First-principles data

Q: What does r2SCAN+rVV10 give for La2SbTe3 (No. 129)?
A: The volume per atom is 31.4 Å³/atom.

Task: estimate the DFT (r2SCAN) result for NiRu3As4 (No. 6).
Answer: lightness in the CIE L*a*b* color space 75, CIELAB a* 0.00, color parameter b* 1 and chroma C* 1

Q: What does DFT (r2SCAN) give for CoIrCuGe (No. 216)?
A: The Néel temperature is 256 K, the mean-field estimate of the ordering temperature is 347 K, the Weiss temperature θ_W is -440 K and the energy span of the magnon dispersion is 178 meV.

Q: What does hybrid DFT (HSE06) give for holes in Tb2Ti2O7 (Fd-3m)?
A: The Seebeck coefficient α for a doping density of 1e+18/cm³ at 900 K is 810 μV/K, the Seebeck coefficient α for a doping density of 1e+19/cm³ at 900 K is 611 μV/K, the Seebeck coefficient α for a doping density of 1e+20/cm³ at 900 K is 413 μV/K and the Seebeck coefficient α for a doping density of 1e+21/cm³ at 900 K is 214 μV/K.

Task: estimate the DFT (r2SCAN) result for Nb4FeSi3 (I4/mcm).
Answer: EFG V_zz (Nb) 3.15 ×10²¹ V/m², EFG asymmetry parameter η at the Nb site 0.26, magnitude of C_Q(Nb) 24.4 MHz, highest-frequency Nb NQR line 4.04 MHz, EFG V_zz (Fe) -4.17 ×10²¹ V/m² and EFG asymmetry parameter η at the Fe site 0.00

Task: estimate the r2SCAN+rVV10 result for RbIn5Br6 (No. 12).
Answer: hole effective mass along a direction 8° from [101] 0.40 mₑ, hole effective mass along a direction 8° from [10−1] 0.51 mₑ and m*_h,b 0.75 mₑ

Task: estimate the DFT (r2SCAN) result for Sr2CuZn (No. 38) (in the Sr2IrZn lattice).
Answer: electronic DOS in a window of about ±0.2 eV centered on the Fermi energy 0.626 states/eV per atom, average Fermi velocity 4.428 10⁵ m/s, free-carrier plasma energy averaged over all directions 4.133 eV and orientationally averaged ρλ figure of merit 17.60 10⁻¹⁶ Ω m²

Q: What does hybrid DFT (HSE06) give for a statistically disordered mixed crystal of AgIn0.25Ga0.75Te2 (No. 122)?
A: The calculated E_g^SOC is 0.98 eV and the calculated band-gap bowing is 0.13 eV.

Q: What does r2SCAN+U+rVV10 give for Cs3SrMn2Br9 (No. 164)?
A: The magnetic moment is 0.00 μB per atom.

Q: What does DFT (r2SCAN) give for the 99Ru Mössbauer spectrum of Ti5Ru4In (No. 123)?
A: The site-averaged isomer shift δ_IS (rel. to Ru metal) is 0.04 mm/s.

Task: estimate the r2SCAN with hybrid band edges result for an amorphous Al2Ba2O5 gate dielectric on gallium nitride (remark: a learned potential made the glass).
Answer: valence band discontinuity (hole barrier) 0.697 eV

Q: What does DFT (r2SCAN) give for Y4CPS2 (No. 10)?
A: The elastic tensor component C44 is 81.9 GPa, the elastic tensor component C55 is 77.1 GPa, the elastic tensor component C66 is 73.8 GPa, the elastic tensor component C15 is -14.9 GPa, the elastic tensor component C25 is 18.7 GPa and the elastic tensor component C35 is -0.3 GPa.

Task: estimate the r2SCAN+rVV10 with HSE06 band edges result for the Sc self-interstitial in ScI3 (No. 148) (under the most favorable growth conditions for the defect) (remark: further charges may be stable).
Answer: charge-state +3 formation energy (E_F at the VB maximum) -5.58 eV, charge-state +2 formation energy (E_F at the VB maximum) -4.18 eV, charge-state +1 formation energy (E_F at the VB maximum) -2.21 eV and charge-state 0 formation energy (E_F at the VB maximum) 0.11 eV

Q: What does DFT (r2SCAN) give for Gd3CmZr4O14 (No. 166)?
A: The E_hull is 14 meV atom⁻¹, the cohesive energy (E_coh) is 7.29 eV atom⁻¹, the calculated density is 7.30 g/cm^3, the net magnetic moment is 14 μB per formula unit and the formation energy with SOC is -3.720 eV atom⁻¹.

Task: estimate the DFT (r2SCAN) result for Mg2GeSiN4 (No. 31).
Answer: Kurtz–Perry effective second-harmonic generation coefficient d_KP 0.89 pm/V, maximum second-order NLO coefficient d for co-polarized fundamental and SH waves 1.40 pm/V and Miller's rule coefficient Δ 0.023 pm/V

Q: What does DFT (r2SCAN) give for Ba5Rh2Zn5 (No. 12)?
A: The volume per atom is 30.9 Å³/atom.

Q: What does DFT (r2SCAN) give for L10 NiPt (P4/mmm)?
A: The volume per atom is 13.1 Å³/atom.

Q: What does SevenNet-0 (machine-learned potential) give for NbMo6Cr (No. 65)?
A: The enthalpy of formation is -0.03 eV atom⁻¹.

Task: estimate the DFT (r2SCAN) result for ZnO (No. 186) (remark: doubtful: two programs disagree under PBEsol).
Answer: lowest q = 0 optical phonon frequency ν_opt (minus sign if imaginary) 65.91 cm^-1

As measured, C2H3N5O2 (P212121) has a volume of 9.82 Å³/atom (293 K, diffraction).
Task: estimate the rVV10 result for C2H3N5O2 (No. 19).
Answer: volume per atom 9.5 Å³/atom

Task: estimate the DFT (PBEsol) result for HfMo5 (P4/mmm) (remark: without LO-TO splitting).
Answer: ω_max(Γ) 269 cm^-1

Task: estimate the DFT (r2SCAN) result for ZnRh2O5 (No. 9) (remark: the magnetic order is undecided).
Answer: magnetic moment 0.22 μB per atom

Task: estimate the DFT (r2SCAN) result for Lu3AlO6 (No. 148).
Answer: one-dimensional r.m.s. amplitude of vibration of lutetium atoms at 298 K 0.059 Å, one-dimensional r.m.s. amplitude of vibration of aluminum atoms at 298 K 0.062 Å and one-dimensional r.m.s. amplitude of vibration of oxygen atoms at 298 K 0.070 Å

Task: estimate the DFT (r2SCAN) result for AgAu5 (No. 65).
Answer: imaginary dielectric function ε_2 (interband only) at 0.5 eV 44, imaginary dielectric function ε_2 (interband only) at 0.75 eV 11, imaginary dielectric function ε_2 (interband only) at 1 eV 4.8, imaginary dielectric function ε_2 (interband only) at 1.25 eV 2.6, imaginary dielectric function ε_2 (interband only) at 1.5 eV 1.5 and imaginary dielectric function ε_2 (interband only) at 2 eV 0.86

Task: estimate the r2SCAN+rVV10 result for Rb2BeGeCl6 (No. 160).
Answer: E_hull 55 meV atom⁻¹, cohesive energy (E_coh) 3.48 eV atom⁻¹ and calculated density 2.71 g/cm^3

Q: What does DFT (r2SCAN) give for Y2AlTe (Cmcm)?
A: The volume per atom is 27.3 Å³/atom.

Task: estimate the hybrid DFT (HSE06) result for a Si vacancy in orthorhombic SiAs2 (Wyckoff site 4h, x = 0.19, y = 0.76, z = 0.5).
Answer: acceptor ionization energy (0/−) 0.46 eV, (0/−) CTL below the CBM 1.04 eV, (−/2−) CTL above the VBM 1.02 eV and (−/2−) CTL below the CBM 0.48 eV

Q: What does DFT (r2SCAN) give for BaIrCuGa (R3m)?
A: The imaginary dielectric function ε_2 (interband only) at 3 eV is 7.8 and the imaginary dielectric function ε_2 (interband only) at 5 eV is 3.9.

Q: What does DFT (r2SCAN) give for La3FeInS7 (No. 173)?
A: The enthalpy of formation is -1.82 eV atom⁻¹.

Q: What does PET-MAD-S 1.6 (machine-learned potential) give for Ga4NPAs2 (P-4m2)?
A: The Hill shear modulus is 53.34 GPa, the VRH Young's modulus is 132.9 GPa, the elastic stiffness coefficient c11 is 167.5 GPa, the elastic stiffness coefficient c12 is 35.23 GPa, the elastic stiffness coefficient c13 is 61.08 GPa and the elastic stiffness coefficient c33 is 135.0 GPa.

Q: What does DFT (r2SCAN) give for Ga(SO4)F (No. 15)?
A: The EFG V_zz (Ga) is 2.09 ×10²¹ V/m², the EFG asymmetry parameter η at the Ga site is 0.34, the magnitude of C_Q(Ga) is 8.65 MHz, the highest-frequency Ga NQR line is 4.41 MHz, the EFG V_zz (S) is -1.16 ×10²¹ V/m² and the EFG asymmetry parameter η at the S site is 0.80.

Q: What does DFT (r2SCAN) give for SrPtIn2 (No. 63)?
A: The plasma frequency along the a axis is 4.3 eV, the plasma energy ħω_p in the b direction is 3.4 eV and the c-axis plasma frequency is 5.0 eV.